Computed values

WMoC2 (space group P-6m2)
functional: WC
theoretical VBM–CBM gap: 0.00 eV
measured: band gap 0 eV (hexagonal, a metal, no gap)

Pt$_{2}$Sr (space group Fd-3m)
functional: r2SCAN
theoretical VBM–CBM gap: 0.00 eV
measured: band gap 0 eV (C15, a metal, no gap)

VPb$_{2}$InO$_{6}$ (space group Amm2)
functional: LAK
theoretical VBM–CBM gap: 2.52 eV

CuMg$_{2}$O$_{2}$Cl$_{2}$ (space group I4/mmm)
functional: rev-vdW-DF2
theoretical VBM–CBM gap: 0.00 eV

Ta (space group Fd-3m)
functional: PBE
theoretical VBM–CBM gap: 0.00 eV
measured: Ta (Im-3m): band gap 0 eV (a metal, no gap)

Pb$_{4}$GeCSn$_{2}$ (space group P3m1), superlattice with 1/1 periodicity
functional: PBEsol
theoretical VBM–CBM gap: 0.00 eV

PtCaAs (space group P-6m2)
functional: r2SCAN
theoretical VBM–CBM gap: 0.00 eV
measured: PtCaAs (I41md): band gap 0 eV (a metal, no gap)

NaLiS (space group F-43m)
functional: PBE0@PBE
theoretical VBM–CBM gap: 4.85 eV

post-titanite CaGe$_{2}$O$_{5}$
functional: an optimally tuned hybrid with spin-orbit coupling
theoretical VBM–CBM gap: 5.86 eV

YKS$_{2}$ (space group R-3m)
functional: LDA
theoretical VBM–CBM gap: 2.01 eV
measured: YKS2 (R-3m): optical gap 4.01 eV (at room temperature, from photoluminescence excitation spectra, on an Eu-doped single crystal)

Be$_{3}$Sc$_{2}$C$_{3}$ (space group P6$_{3}$/mmc)
functional: r2SCAN+rVV10
theoretical VBM–CBM gap: 0.00 eV

KH$_{3}$Cl$_{4}$ (space group R3m)
functional: HSE06
theoretical VBM–CBM gap: 7.02 eV

InCuCs$_{2}$Cl$_{6}$ (space group R3m)
functional: HSE06
theoretical VBM–CBM gap: 2.50 eV

Ga$_{2}$Mg$_{2}$Se$_{5}$ (space group P-3m1)
functional: GW (G0W0@r2SCAN)
theoretical VBM–CBM gap: 1.98 eV

PbNa$_{6}$O$_{5}$ (space group I4mm)
functional: HSE06
theoretical VBM–CBM gap: 2.67 eV

Cu$_{3}$NaSe$_{2}$ (space group P4/nmm)
functional: HSE06
theoretical VBM–CBM gap: 0.47 eV

HfK$_{5}$Te$_{3}$Cl$_{3}$ (space group P2$_{1}$/m)
functional: r2SCAN+rVV10
theoretical VBM–CBM gap: 0.60 eV

NiTaB (space group Cmcm)
functional: r2SCAN+rVV10
theoretical VBM–CBM gap: 0.00 eV

LiScS2 (space group R-3m)
functional: PW91
theoretical VBM–CBM gap: 1.42 eV

ordered Ta$_{0.5}$Nb$_{0.5}$O$_{2}$Cl (space group Pm)
functional: HSE06+D3
theoretical VBM–CBM gap: 3.33 eV

CaMg2Sb2 (space group P-3m1), +0.5% biaxial strain in the (0001) plane
functional: WC
theoretical VBM–CBM gap: 0.65 eV

matlockite (PbFCl) (space group P4/nmm)
functional: HSEsol
theoretical VBM–CBM gap: 4.43 eV
measured: optical gap 4.59 eV (single crystal, transmission edge)

VBa$_{2}$O$_{4}$ (space group I4/mmm)
functional: HSE06
theoretical VBM–CBM gap: 2.70 eV

dipotassium triselenide (K$_{2}$Se$_{3}$) (space group Cmc2$_{1}$), start: r²SCAN
functional: GW (G0W0@r2SCAN)
theoretical VBM–CBM gap: 2.08 eV